SnSiGe2 [P3m1], at 1.5 GPa by GFN1-xTB (tight binding) => volume 25.0 Å³ per atom
C2Ge2SiSn3 [Pm, monoclinic] by DFT (r2SCAN) => volume 21.4 Å³ per atom
B2In [P6/mmm, hexagonal] by DFT (PBEsol) => volume 11.4 Å³ per atom
Ba3OS2 [P-3m1, trigonal] by DFT (r2SCAN) => volume 28.7 Å³ per atom
Nb2O7Sn [Pnna, orthorhombic] by r2SCAN+rVV10 => volume 12.0 Å³ per atom
ErO4V [I4_1/amd, tetragonal] by r2SCAN+D3 => volume 12.8 Å³ per atom; vs experiment: volume 13.17 Å³/atom (diffraction)
GaIn4BAs6 [Cm] by PET-OMat-S+D3(BJ) (machine-learned potential) => volume 24.8 Å³ per atom
trigonal FeGa2S4 by rVV10 => volume 19.3 Å³ per atom; vs experiment: volume 19.91 Å³/atom (diffraction)
Ir6VW [P4/mmm, tetragonal] by DFT (r2SCAN) => volume 14.2 Å³ per atom
Al2PtRhTi2 [P-6m2, hexagonal] by SevenNet-l3i5 (machine-learned potential) => volume 15.4 Å³ per atom
FePt2V [P4/mmm, tetragonal] by DFT (r2SCAN) => volume 13.9 Å³ per atom
Er2PmSe6Tl3 [C2/m, monoclinic] by r2SCAN+rVV10 => volume 28.6 Å³ per atom
HfO8Si3 [Immm, orthorhombic] by DFT (PBEsol) => volume 9.0 Å³ per atom
AsBaPRu2 [I4mm, tetragonal] by DFT (r2SCAN) => volume 20.7 Å³ per atom
Mo3Se6TaTe2 [Cm, monoclinic], -2% uniaxial strain along [100] by r2SCAN+D3(BJ) => volume 21.7 Å³ per atom
Sc2Se3 [R-3c, rhombohedral] by DFT (r2SCAN) => volume 24.3 Å³ per atom
B2NP [Pmc2_1, orthorhombic] by GFN1-xTB (tight binding) => volume 8.8 Å³ per atom
PdH2Br6 [C2/c] by r2SCAN+rVV10 => volume 27.5 Å³ per atom
CoMnB [Fmmm] by r2SCAN+rVV10 => volume 8.8 Å³ per atom
Hg3Te4Zn [Amm2, orthorhombic], at 2 GPa by DFT (LDA) => volume 31.0 Å³ per atom
KMgPO4 [P21/c] by PET-OMAD-S (machine-learned potential) => volume 14.8 Å³ per atom
GaI4In2Na [P2/m, monoclinic] by PET-MAD-S 1.6 (machine-learned potential) => volume 38.1 Å³ per atom
AlBiCdTe [Pca2_1, orthorhombic] by r2SCAN+rVV10 => volume 33.0 Å³ per atom
monoclinic Cu2S3Si, at 10 GPa by PET-OMat-S+D3(BJ) (machine-learned potential) => volume 15.6 Å³ per atom